DFT results

PET-OMAD-S (machine-learned potential) gives Mg1 Pb4 Se5 (space group C2/m) a volume per atom of 26.8 A^3/atom.

MACE-MPA-0 (machine-learned potential) gives Hf3 In1 N4 (space group Pm-3m) an enthalpy of formation of -1.19 eV atom⁻¹.

r2SCAN+rVV10 predicts that Hg1 O4 Os1 (space group C2/c) has a Hg 5d projected DOS at the Fermi level (states/eV per Hg atom) of 0.008, an Os 5d projected DOS at the Fermi level (states/eV per Os atom) of 0.89 and an O 2p projected DOS at the Fermi level (states/eV per O atom) of 0.29.

r2SCAN + spin-orbit coupling gives S1 Se1 Sn3 Te1 (space group P2<sub>1</sub>/m) (remark: The undoped crystal's own electrons and holes change the coefficient by 10 μV/K or more up to 10¹⁹ per cm³ at 600 K and up to 10¹⁹ at 900 K, and the second set's often at heavier doping and lower temperature too. Those values, of which some even have their sign reversed, hang on the gap, and on giving electrons and holes the same relaxation time. r2SCAN usually makes a gap too narrow. HSE06 gives these bands a gap of 0.54 eV) a smallest eigenvalue of the σ/τ tensor at zero doping and 300 K of 0.0011 ×10¹⁸ per Ω m s, a smallest eigenvalue of the σ/τ tensor at zero doping and 600 K of 0.13 ×10¹⁸ per Ω m s and a smallest eigenvalue of the σ/τ tensor at zero doping and 900 K of 0.79 ×10¹⁸ per Ω m s.

LAK gives Fe1 La1 O3 (space group P4/mbm) (remark: doubtful: it includes the strain energy of another functional's geometry) an enthalpy of formation of -2.84 eV atom⁻¹. Experiment gives Fe1 La1 O3 (Pnma) a formation enthalpy of -1374 kJ/mol (298 K).

r2SCAN predicts that Y2Cu4GaGe3 (space group P-4m2) has a K<sub>0</sub> of 109 GPa.

r2SCAN gives Co1 Ni8 (space group I4/mmm) an average on-site force constant of Co of 161 N/m and an average on-site force constant of Ni of 169 N/m.

r2SCAN+rVV10 predicts that Cl4 Si1 (space group P2<sub>1</sub>/c) has a nearest-neighbour bond length d(Si–Cl) of 2.02 Å.

HSE06 + spin-orbit coupling gives electrons as charge carriers in Ag1 In5 Se8 (space group P-42m) a Seebeck coefficient (1e+18 cm⁻³ doping, 600 K) of -340 μV/K, a Seebeck coefficient (1e+19 cm⁻³ doping, 600 K) of -160 μV/K and a Seebeck coefficient (1e+20 cm⁻³ doping, 600 K) of -51 μV/K.

r2SCAN+rVV10 predicts that Cu1 Ge2 Sb2 (space group Pm) has a theoretical density of 6.36 g/cc, a signed distance to the hull of all other phases (positive above) of 64 meV atom⁻¹, a cohesive energy of 3.51 eV atom⁻¹ and a D(E<sub>F</sub>) of 0.16 per eV per atom.

r2SCAN+rVV10 gives AgCu2NbSe4 (space group P-42m) a V<sub>zz</sub> at the Nb nucleus of 3.97 ×10²¹ V/m², an asymmetry parameter of the electric field gradient at Nb of 0.00, a Nb quadrupolar coupling magnitude of 30.8 MHz, a max. NQR freq. (Nb) of 5.13 MHz, a V<sub>zz</sub> at the Se nucleus of -6.27 ×10²¹ V/m² and an asymmetry parameter of the electric field gradient at Se of 0.07.

PBEsol predicts that F3 Fe1 In1 (space group Pm-3m) has a cell length a of 4.133 Å.

r2SCAN+rVV10 predicts that β-TeI (at T = 300 K) has a phononic part of the thermal conductivity for heat flow along the crystallographic a axis of 0.42 W m-1 K-1, a b-direction phonon thermal conductivity k<sub>ph</sub> of 1.9 W m-1 K-1 and a lattice thermal conductivity κ<sub>l</sub> in the c direction of 0.38 W m-1 K-1.

r2SCAN gives Ca3 Ga2 Ni1 (space group Pnma) a nearest-neighbour bond length d(Ni–Ga) of 2.41 Å, a nearest-neighbour bond length d(Ca–Ni) of 2.93 Å and a nearest-neighbour bond length d(Ca–Ga) of 2.99 Å.

r2SCAN with HSE06 band edges predicts that F on the Se site (FSe) in Ru1 Se2 (space group Pa-3) has a free-to-bound emission linewidth at 300 K (hole capture in charge state 0) of 0.23 eV.

r2SCAN gives Cs1 O12 P4 Pd1 (space group P2<sub>1</sub>) a volume per atom of 14.6 A^3/atom.